First-principles data

formula, symmetry, system, expt., method, result
cubic Sr4SO3, "Pm-3m, #221", -, -, GGA-PBEsol, calculated energy gap 2.6 eV
tetragonal ZrZn2Al intermetallic, "P4/mmm, #123", -, -, r²SCAN, r2SCAN electron-phonon resistivity at 300 K in the lowest-resistivity direction 11.56 μΩ·cm; maximum-to-minimum directional resistivity ratio from the r²SCAN functional 1.24; phonon-limited resistivity at 77 K from the Ziman formula (r2SCAN) 1.77 μΩ·cm; temperature coefficient of the phonon-limited resistivity at 300 K in r2SCAN 0.37 % per K; Drude relaxation time at 300 K (r2SCAN) 16.4 fs; ħω_p (r²SCAN) 4.91 eV
trigonal SrGaSnH (strontium gallium tin hydride), "P3m1, #156", "under uniaxial strain of +4.5% in the [0001] direction, other dimensions fixed", -, GGA-PBEsol, calculated minimum direct energy gap 0.521 eV
tetragonal RhCuAg2 intermetallic, "P4/mmm, #123", -, -, GGA-PBEsol, C12 112.3 GPa; C13 138.9 GPa; C33 186.2 GPa; C44 75.12 GPa; largest single-site spin moment (m_max) 0.359 μB; direction-averaged Drude plasma frequency 5.915 eV
orthorhombic Nb2Mn2FeB2 (niobium manganese iron boride), "Pmmn, #59", -, -, r²SCAN, formation energy -0.5 eV atom⁻¹
KYS2, R-3m, -1.5% biaxial strain in the (0001) plane, -, SevenNet-l3i5+D3(BJ) (machine-learned potential), ΔE vs. the undeformed cell 3.368 meV per atom; mean in-plane stress σ∥ (positive = tensile) -1.452 GPa
fcc Ir, Fm-3m, -, "Ir (Fm-3m): product of resistivity and mean free path = 3.8 10⁻¹⁶ Ω m² (film, 295 K, by Fuchs' model, Fuchs-Sondheimer fit of resistivity against thickness)", r²SCAN, "D(E) averaged from about 0.2 eV below to about 0.2 eV above EF 0.878 states/eV per atom; mean Fermi speed 8.172 10⁵ m/s; direction-averaged Drude plasma frequency 10.82 eV; bulk resistivity × MFP, directional mean 3.713 10⁻¹⁶ Ω m²"
zinc selenide (ZnSe), -, -2.4% axial strain in the [001] direction, "unstrained ZnSe (zincblende, F-43m): band gap = 2.7 eV (298 K)", r²SCAN, calculated energy gap 1.9 eV
cubic KCuWCl6 (potassium copper tungsten chloride), "F-43m, #216", fixed KNaWCl6 cell, -, WC, D(E) averaged from about 0.2 eV below to about 0.2 eV above EF 0.788 states/eV per atom
titanium nitride (TiN), -, "+3.6% shear, axes [110] and [001]", -, GFN1-xTB (tight binding), ΔE vs. the undeformed cell 3.915 meV per atom; shear stress 3.745 GPa
trigonal Na2VF6 (sodium vanadium fluoride), "P-31m, #162", -, -, r²SCAN+U, ρ_calc 3.10 g/cm3; formation energy with respect to competing phases 19 meV per atom
orthorhombic scandium oxyfluoride (ScOF), "Fddd, #70", (120) facet, -, r²SCAN, E_surf 1.1 J/m²